{"compound": "CGaNbTi", "space_group": "#164", "method": "PBEsol", "remark": "without LO-TO splitting", "highest phonon wavenumber at q = 0 (without LO–TO splitting) [cm^-1]": 675}
{"compound": "Zn3SiO2F6", "space_group": "P-3m1", "method": "HSE06+BSE", "exciton binding energy (lowest direct state) [eV]": 1.210, "refractive index at λ = 589 nm from the Bethe–Salpeter equation": 1.654}
{"compound": "Mg6Mo", "space_group": "#225", "method": "r2SCAN", "cell volume per atom [Å^3/atom]": 21.9}
{"compound": "Fr2N2Br", "space_group": "C2/m", "method": "r2SCAN+rVV10", "formation energy relative to the convex hull [meV/atom]": 19, "crystal density [g/cm3]": 6.00, "formation energy per atom including spin-orbit coupling [eV/atom]": -0.910}
{"compound": "AsBMg3O3", "space_group": "#194", "method": "LDA", "remark": "doubtful: it includes the strain energy of another functional's geometry", "formation energy [eV/atom]": -2.12}
{"compound": "AgBaHoSe3", "space_group": "#63", "method": "r2SCAN+rVV10", "mean Bader atomic volume of silver [Å3]": 19.9, "mean Bader atomic volume of barium [Å3]": 26.7, "mean Bader atomic volume of holmium [Å3]": 16.0, "mean Bader atomic volume of selenium [Å3]": 31.9}
{"compound": "Ir3PtSi4Y2", "space_group": "#21", "system": "Sn(Si) defect (site 3 of 3), 1 in 12", "method": "r2SCAN+SOC", "remark": "doubtful: it includes the strain energy of another functional's geometry", "substitution energy [eV]": 1.56}
{"compound": "PtP2O6F2", "space_group": "P-3", "system": "at 300 K", "method": "r2SCAN+rVV10", "lattice thermal conductivity [W/m·K]": 7.3, "monoisotopic lattice thermal conductivity [W/m·K]": 7.3, "polycrystalline lattice thermal conductivity (100 nm grain size) [W/m·K]": 4.2, "lattice thermal diffusivity αL [mm²/s]": 3.4, "isochoric heat capacity per unit volume [MJ/(m³ K)]": 2.17, "heat-capacity-weighted anharmonic linewidth-to-frequency ratio in percent": 1.9}
{"compound": "bismuth monochloride (BiCl)", "space_group": "#12", "method": "r2SCAN+rVV10", "formation energy [eV/atom]": -0.78, "experimental value": "BiCl (phase not stated): formation enthalpy -131 kJ/mol (298 K)"}
{"compound": "β-gallium oxide", "space_group": "#12", "method": "GW (G0W0@HSE06)", "calculated band gap [eV]": 5.41, "experimental value": "band gap 4.7 eV (beta (monoclinic), XPS O 1s energy loss)"}
{"compound": "AlAu2Pd3", "space_group": "#65", "method": "r2SCAN", "C11 [GPa]": 220, "C12 [GPa]": 117, "C13 [GPa]": 160, "C22 [GPa]": 223, "C23 [GPa]": 158, "C33 [GPa]": 190}
{"compound": "ZnScInF6", "space_group": "P312", "method": "r2SCAN", "mh* (ab plane) [m_e]": 2.4, "mh* along c [m_e]": 1.9}
{"compound": "RbK2Ag3Bi2", "space_group": "R-3m", "method": "r2SCAN+rVV10", "C11 [GPa]": 38.8, "C12 [GPa]": 14.8, "C13 [GPa]": 13.6, "C33 [GPa]": 37.5, "C44 [GPa]": 14.4, "C14 [GPa]": -4.9}
{"compound": "potassium oxide (K2O)", "space_group": "#189", "method": "HSE06", "calculated band gap [eV]": 3.42}
{"compound": "ML PtSe2 in contact with Ru(10-10)", "method": "r2SCAN+rVV10 with HSE06 band edges", "remark": "the sheet didn't stay whole; this method failed a lab check: a barrier's change between two contacts, against spectra", "n-type Schottky barrier [eV]": 1.261, "p-type Schottky barrier [eV]": 0.48}
{"compound": "CGeSi2(110) slab", "space_group": "#42", "system": "8.1 Å film", "method": "PBEsol", "specific surface energy [J/m²]": 1.22}
{"compound": "Hg4Se2SnTe3", "space_group": "#44", "method": "PET-OMAD-S (machine-learned potential)", "softest optical mode frequency at q = 0 (negative if unstable) [cm^-1]": -27.55}
{"compound": "Ag2Ga4Mg", "space_group": "#44", "method": "r2SCAN", "reflectance (λ = 450 nm) [%]": 78, "reflectance (λ = 550 nm) [%]": 80, "reflectance (λ = 633 nm) [%]": 80, "reflectance (λ = 650 nm) [%]": 80}
{"compound": "Ge0.1Te0.83S0.07 glass", "method": "r2SCAN+rVV10", "remark": "a learned potential made the glass", "volumetric mass density [g/cm3]": 5.44}
{"compound": "Ru3Ta5", "space_group": "#65", "method": "r2SCAN", "shear modulus [GPa]": 106, "modulus of elasticity in tension [GPa]": 280, "Poisson's ratio ν": 0.32, "crystal density [g/cm3]": 15.5, "bulk modulus of elasticity [GPa]": 256, "universal anisotropy": 0.14}
{"compound": "AlCdSbTe", "space_group": "#160", "system": "Pm(Cd) defect, in the growth that favours it most", "method": "r2SCAN+rVV10 with HSE06 band edges", "remark": "further charges may be stable", "defect formation energy of the +1 charge state for EF at the valence band edge [eV]": 1.05, "defect formation energy of the 0 charge state for EF at the valence band edge [eV]": 2.68, "defect formation energy of the -1 charge state for EF at the valence band edge [eV]": 4.28, "defect formation energy of the -2 charge state for EF at the valence band edge [eV]": 6.63, "defect formation energy of the -3 charge state for EF at the valence band edge [eV]": 8.54}
{"compound": "Au2ZnGa2", "space_group": "P-3m1", "method": "r2SCAN", "formation energy [eV/atom]": -0.17}
{"compound": "TiGeO4", "space_group": "Cmmm", "system": "+0.75% uniaxial strain along [001]", "method": "r2SCAN", "first-shell O bond distance (max.) [Å]": 1.986, "average strain perpendicular to the loading direction [%]": -0.242}
{"compound": "Si0.08Sb0.16Te0.547S0.213 glass", "method": "a learned potential", "density (d) [g/cm3]": 4.918, "atomic number density ρ0 [atoms/nm³]": 30.107, "average coordination number": 2.726}